First-principles data

| Compound | Space group | Case | Theory | Remark | E$_{f}$ [eV/atom] | experimental value |
|---|---|---|---|---|---|---|
| antifluorite lithium selenide | - | - | rVV10 | - | -1.30 | formation enthalpy = -425.8 kJ/mol, or -1.471 eV/atom (electrochemistry and calorimetry) |
| rhombohedral Hf$_{2}$PdAl$_{3}$ | R-3m, rhombohedral | - | RPA@r2SCAN | - | -0.62 | - |
| orthorhombic Y$_{5}$ScGa$_{2}$O$_{2}$ | Amm2, orthorhombic | - | HSE06 hybrid DFT | - | -1.53 | - |
| KNaCu2Se2 | P-3m1 | - | DFT (PBEsol) | - | -0.63 | - |
| hexagonal Zr$_{2}$BS | P6$_{3}$/mmc, hexagonal | - | DFT (PBEsol) | - | -1.30 | - |
| CaAg2Au9 | R-3m | - | r2SCAN meta-GGA | - | -0.20 | - |
| monoclinic Rb$_{3}$Li$_{2}$VF$_{9}$ | C2/m, monoclinic | - | r2SCAN+U | - | -3.12 | - |
| tetragonal Sr$_{2}$CeN$_{2}$Cl$_{2}$ | I4/mmm, tetragonal | - | r2SCAN meta-GGA | - | -1.96 | - |
| rucklidgeite (PbBi2Te4) | R-3m | - | LAK | doubtful: it includes the strain energy of another functional's geometry | -0.22 | formation enthalpy = -150 kJ/mol |
| monoclinic PdAsO$_{4}$·H$_{2}$O | C2/c, monoclinic | - | r2SCAN meta-GGA | - | -0.96 | - |
| monoclinic Sn$_{2}$Si$_{3}$Se$_{6}$ | C2, monoclinic | - | HSE06 hybrid DFT | - | -0.12 | - |
| orthorhombic Sr$_{2}$Cu$_{3}$AgTe$_{4}$ | C222, orthorhombic | - | PET-OMat-S (machine-learned potential) | - | -0.62 | - |
| hexagonal LaYPd$_{4}$Ga$_{2}$ | P-6m2, hexagonal | - | r2SCAN meta-GGA | - | -0.89 | - |
| rock-salt AgCl | Fm-3m | - | PBE+D3 | - | -0.48 | formation enthalpy = -30.11 kcal/mol (298 K) |
| monoclinic BaTe$_{4}$O$_{9}$ | C2/c, monoclinic | - | r2SCAN+D3 | - | -1.49 | - |
| hexagonal YbCu$_{2}$Al | P6$_{3}$/mmc, hexagonal | - | r2SCAN meta-GGA | - | -0.32 | - |
| tetragonal TaFe$_{3}$Ni$_{12}$ | P4/mmm, tetragonal | - | r2SCAN meta-GGA | - | -0.16 | - |
| Ru2MnSn | P4/mmm | - | r2SCAN meta-GGA | - | -0.17 | - |
| orthorhombic In$_{4}$AlPSb$_{4}$ | Imm2, orthorhombic | - | MACE-MPA-0 (machine-learned potential) | - | -0.14 | - |
| monoclinic Ca$_{4}$ZnFe$_{3}$Si$_{8}$O$_{24}$ | P2, monoclinic | - | r2SCAN+U | - | -2.94 | - |
| trigonal CaMgCdCl$_{6}$ | P-31c, trigonal | - | r2SCAN+rVV10 | - | -2.14 | - |
| monoclinic KCuFe(PO$_{4}$)$_{2}$ | P2$_{1}$/c, monoclinic | - | r2SCAN+U | - | -2.18 | - |
| monoclinic Na$_{3}$BP$_{2}$ | P2$_{1}$/c, monoclinic | - | HSE06+D3 | - | -0.38 | - |
| Ag$_{0.746}$Au$_{0.254}$ | Fm-3m, cubic | random substitutional alloy | r2SCAN meta-GGA | - | -0.04 | - |